{"compound": "rhombohedral GaAlSb₂", "space_group": "R3m", "method": "r2SCAN+rVV10", "r2SCAN-BTE κl ∥ a at room temperature [W/(m·K)]": 41.18, "b-axis lattice thermal conductivity at room temperature from the Boltzmann transport equation with r2SCAN [W/(m·K)]": 41.18, "r2SCAN BTE lattice thermal conductivity along c at room temperature [W/(m·K)]": 38.12, "MFP below which phonons contribute 50% of κ_lat at room temperature (r²SCAN, BTE) [nm]": 821.7, "direction-averaged phonon thermal conductivity of the isotopically pure crystal at room temperature from the Boltzmann transport equation with r2SCAN [W/(m·K)]": 41.03, "relative weight of four-phonon processes in the scattering of heat-conducting phonons at room temperature from r2SCAN with van der Waals interactions [%]": 18.9}
{"compound": "monoclinic Cs₃AsTe₃", "space_group": "P2₁/m", "method": "r2SCAN+rVV10", "r2SCAN-BTE κl ∥ a at room temperature [W/(m·K)]": 0.40, "b-axis lattice thermal conductivity at room temperature from the Boltzmann transport equation with r2SCAN [W/(m·K)]": 0.26, "r2SCAN BTE lattice thermal conductivity along c at room temperature [W/(m·K)]": 0.33, "MFP below which phonons contribute 50% of κ_lat at room temperature (r²SCAN, BTE) [nm]": 5.5, "direction-averaged phonon thermal conductivity of the isotopically pure crystal at room temperature from the Boltzmann transport equation with r2SCAN [W/(m·K)]": 0.33, "four-phonon contribution to the total scattering rate of heat-carrying phonons at room temperature (BTE, r2SCAN) [%]": 15.6}
{"compound": "rhombohedral CdGa₄Sb₄S", "space_group": "R3m", "method": "r2SCAN", "r2SCAN-BTE κl ∥ a at room temperature [W/(m·K)]": 13.78, "b-axis lattice thermal conductivity at room temperature from the Boltzmann transport equation with r2SCAN [W/(m·K)]": 13.78, "r2SCAN BTE lattice thermal conductivity along c at room temperature [W/(m·K)]": 9.08, "MFP below which phonons contribute 50% of κ_lat at room temperature (r²SCAN, BTE) [nm]": 157.1, "direction-averaged phonon thermal conductivity of the isotopically pure crystal at room temperature from the Boltzmann transport equation with r2SCAN [W/(m·K)]": 12.42, "four-phonon contribution to the total scattering rate of heat-carrying phonons at room temperature (BTE, r2SCAN) [%]": 15.7}
{"compound": "scheelite-type SrMoO4", "space_group": "I41/a", "measured": "thermal conductivity = 4.2 W/(m K) (in the basal plane, 300 K), thermal conductivity = 4.2 W/(m K) (tetragonal, single crystal, along c, 300 K)", "method": "r2SCAN", "r2SCAN-BTE κl ∥ a at room temperature [W/(m·K)]": 3.89, "b-axis lattice thermal conductivity at room temperature from the Boltzmann transport equation with r2SCAN [W/(m·K)]": 3.89, "r2SCAN BTE lattice thermal conductivity along c at room temperature [W/(m·K)]": 3.32, "MFP below which phonons contribute 50% of κ_lat at room temperature (r²SCAN, BTE) [nm]": 16.5, "direction-averaged phonon thermal conductivity of the isotopically pure crystal at room temperature from the Boltzmann transport equation with r2SCAN [W/(m·K)]": 3.76, "four-phonon contribution to the total scattering rate of heat-carrying phonons at room temperature (BTE, r2SCAN) [%]": 7.8}